Formula, Method, Calculated smallest direct gap [eV], Calculated SOC-corrected band gap [eV], Calculated lowest direct bandgap including spin-orbit interaction [eV], lab value
wolframite-type GaTaO4, HSE06 hybrid DFT, 5.38, 5.17, 5.37, "band gap = 4.61 eV (powder, diffuse reflectance)"